First-principles data

Compound	Space group	Case	Theory	Remark	Result	observed
Y₃Sb₂Se	Immm	(0 1 0)-oriented surface	DFT-r2SCAN	on (010), N next to Y, H to Sb and Y	r2SCAN activation energy for dissociation of adsorbed NH₃ 1.65 eV; r²SCAN barrier height Eb for dissociative chemisorption of gaseous NH₃ 0.61 eV; NH₃ dissociation TS energy (r2SCAN) 0.613 eV	-
Lu3Y13O24	C2	-	DFT-r2SCAN	-	centre of the most intense infrared absorption band 367 1/cm; absolute infrared intensity of the most intense band 4045 km/mol; total infrared intensity 32832 km/mol; highest LO frequency of the IR-active modes 622 1/cm	-
rubidium lithium cobalt oxide (Rb₂LiCoO₄)	Fddd	-	r²SCAN+U	-	energy above the ground-state hull 110 meV/atom; ρ 3.57 g/cm^3	-
AgHgPO4	Fdd2	-	DFT-r2SCAN	-	elastic constant C11 92.0 GPa; elastic constant C12 115 GPa; elastic constant C13 56.6 GPa; elastic constant C22 238 GPa; elastic constant C23 90.3 GPa; elastic constant C33 55.0 GPa	-
Ga2Al3As5	I-4m2	-	DFT-PBEsol	doubtful	static relative permittivity 13.0	-
hafnium aluminum silicide (Hf₂AlSi₃)	Amm2	-	DFT-r2SCAN	-	average QTAIM charge of Hf 1.32 e; average QTAIM charge of Al 0.93 e; average QTAIM charge of Si -1.19 e	-
Sr₃Pd₄In₄ intermetallic	Immm	-	DFT-r2SCAN	-	interband part of Im ε(ω) at a photon energy of 3 eV 11; interband part of Im ε(ω) at a photon energy of 5 eV 3.2	-
RhPt₃ intermetallic	P4/mmm	-	DFT-r2SCAN	-	distance between the nearest rhodium and platinum atoms 2.73 angstrom; dNN(Pt–Pt) 2.76 angstrom	-
Rb4AtBr3	Cmmm	-	r²SCAN+rVV10	-	me* 0.36 mₑ	-
lanthanum gallium arsenide (La₁₀Ga₃As₃)	P6̄2m	-	DFT-r2SCAN	-	density of states at the Fermi energy 0.81 per eV per atom	-
actinium zinc iron oxide (Ac₂ZnFeO₆)	C2/m	-	r²SCAN+U	-	main component Vzz of the EFG tensor at Ac -6.86 ×10²¹ V/m²; asymmetry parameter η of the Ac EFG tensor 0.94	-
tantalum ruthenium arsenide (TaRuAs)	P6̄m2	-	DFT-r2SCAN	-	plasma energy ħω_p 3.55 eV; RMS Fermi velocity 6.18 ×10⁵ m/s; ρ0 × λ 25.7 ×10⁻¹⁶ Ω m²; lowest plasma frequency ωp 3.54 eV; highest plasma frequency ωp in any direction 3.56 eV; best-axis ρλ 25.2 ×10⁻¹⁶ Ω m²	-
stannous sulfide	Cmc2₁	-	DFT-HSE06	-	calculated smallest valence-to-conduction band separation at the same k-point 1.58 eV	SnS (orthorhombic puckered-layer (Pmcn), Pnma): smallest direct gap = 1.28 eV (300 K, polarized reflection/transmission)
cubic diindium trioxide	-	-	DFT-PBEsol	-	cell volume per atom 13.1 Å³/atom	volume = 12.94 Å³/atom (diffraction)
rubidium copper gold bromide (Rb₂CuAuBr₆)	I4/mmm	-	r²SCAN+rVV10	-	main component Vzz of the EFG tensor at Rb 0.35 ×10²¹ V/m²; asymmetry parameter η of the Rb EFG tensor 0.00; Rb quadrupolar coupling constant CQ (absolute value) 1.12 MHz; highest nuclear quadrupole resonance frequency of rubidium 0.559 MHz; main component Vzz of the EFG tensor at Cu -4.79 ×10²¹ V/m²; asymmetry parameter η of the Cu EFG tensor 0.00	-
calcium platinum gallium silicide (Ca₂Pt₃GaSi₄)	P4̄m2	-	DFT-r2SCAN	-	Fermi-level DOS projected onto Ca 3d orbitals (per eV per Ca atom) 0.28; Fermi-level DOS projected onto Pt 5d orbitals (per eV per Pt atom) 0.23; Fermi-level DOS projected onto Ga 4s orbitals (per eV per Ga atom) 0.065; Fermi-level DOS projected onto Ga 4p orbitals (per eV per Ga atom) 0.17; Fermi-level DOS projected onto Si 3p orbitals (per eV per Si atom) 0.36	-